Electron affinity
- iridium: 151 kJ/mol
- platinum: 205 kJ/mol